{"formula": "cubic perovskite MnKF3", "xc": "r²SCAN", "bulk modulus [GPa]": 70, "observed": "bulk modulus = 64.9 GPa (adiabatic)"}
{"formula": "Mg2Ca3Ba", "sg": "P4/mmm, no. 123", "xc": "r²SCAN", "bulk modulus [GPa]": 18}
{"formula": "RuNi3La2Sb4", "sg": "P-4m2, no. 115", "xc": "r²SCAN", "bulk modulus [GPa]": 108}
{"formula": "Ga2VTi3N2", "sg": "P3m1, no. 156", "xc": "r²SCAN", "bulk modulus [GPa]": 170}
{"formula": "SnTiSc2C", "sg": "P4/mmm, no. 123", "xc": "r²SCAN", "bulk modulus [GPa]": 116}
{"formula": "CuSc5S4", "sg": "C2/m", "xc": "r²SCAN", "bulk modulus [GPa]": 97}
{"formula": "ScFeNiZnO5", "sg": "P3m1, no. 156", "xc": "r²SCAN+U", "bulk modulus [GPa]": 171}
{"formula": "PdRh4Sc5", "sg": "P4/mmm, no. 123", "xc": "r²SCAN", "bulk modulus [GPa]": 144}
{"formula": "SnBa4Ge3O12", "sg": "P1, no. 1", "xc": "GGA-PBEsol", "bulk modulus [GPa]": 55}
{"formula": "MgSr3O", "sg": "Pm-3m, no. 221", "xc": "r²SCAN+rVV10", "bulk modulus [GPa]": 35}
{"formula": "Zn2InGa2", "sg": "I4/mmm", "xc": "r²SCAN", "bulk modulus [GPa]": 61}
{"formula": "Ta15Hf6Na6N28", "sg": "P-3, no. 147", "xc": "r²SCAN", "bulk modulus [GPa]": 182}
{"formula": "AlFeCuO4", "sg": "P4_122, no. 91", "xc": "r²SCAN+U", "bulk modulus [GPa]": 183}
{"formula": "ZnCoMn2N", "sg": "P4/mmm, no. 123", "xc": "r²SCAN", "bulk modulus [GPa]": 161}
{"formula": "Pt2RhW", "sg": "Pmmn, no. 59", "xc": "r²SCAN", "bulk modulus [GPa]": 307}
{"formula": "Ba5Sb3F", "sg": "I4/mcm, no. 140", "xc": "r²SCAN+rVV10", "bulk modulus [GPa]": 30}
{"formula": "dimorphite (As4S3)", "xc": "r²SCAN+D4", "bulk modulus [GPa]": 11, "observed": "bulk modulus = 17 GPa (β, 298 K, isothermal)"}
{"formula": "CoNi6Ga", "sg": "P4/mmm", "xc": "MACE-MPA-0 (machine-learned potential)", "bulk modulus [GPa]": 194}
{"formula": "Mo2ZnCuO8", "sg": "P1, no. 1", "xc": "r²SCAN+U", "bulk modulus [GPa]": 68}
{"formula": "Zr2Nb3Ru", "sg": "P63/mmc", "xc": "r²SCAN", "bulk modulus [GPa]": 164}
{"formula": "Ag3Rb2KO6", "sg": "P2/m, no. 10", "xc": "GGA-PBEsol", "bulk modulus [GPa]": 49}
{"formula": "In5PdY", "sg": "P4/mmm, no. 123", "xc": "r²SCAN", "bulk modulus [GPa]": 71}
{"formula": "BiLaO2S", "sg": "P2_1/m, no. 11", "xc": "r²SCAN", "bulk modulus [GPa]": 74}
{"formula": "ScIn2AlN4", "sg": "Pm", "xc": "GGA-PBEsol", "bulk modulus [GPa]": 151}
{"formula": "GaNbZr", "sg": "I4/mmm, no. 139", "xc": "r²SCAN", "bulk modulus [GPa]": 139}
{"formula": "Ca2MgAl2Se6", "sg": "P1", "xc": "GGA-PBEsol", "bulk modulus [GPa]": 26}
{"formula": "Zr3B2P8O24F10", "sg": "P-1, no. 2", "xc": "r²SCAN+rVV10", "bulk modulus [GPa]": 24}
{"formula": "Zn5Cu4V", "sg": "P4/mmm, no. 123", "xc": "r²SCAN", "bulk modulus [GPa]": 131}
{"formula": "RhIr2Co2", "sg": "P4/n, no. 85", "case": "2 + 2 superlattice", "xc": "PET-OMat-S (machine-learned potential)", "bulk modulus [GPa]": 207}
{"formula": "Hg2Cd2STe3", "sg": "P3m1, no. 156", "xc": "LDA", "bulk modulus [GPa]": 48}
{"formula": "PtRuSc2", "sg": "Fm-3m, no. 225", "xc": "r²SCAN", "bulk modulus [GPa]": 159}
{"formula": "La4Cu6MnS10", "sg": "P-1", "xc": "r²SCAN", "bulk modulus [GPa]": 79}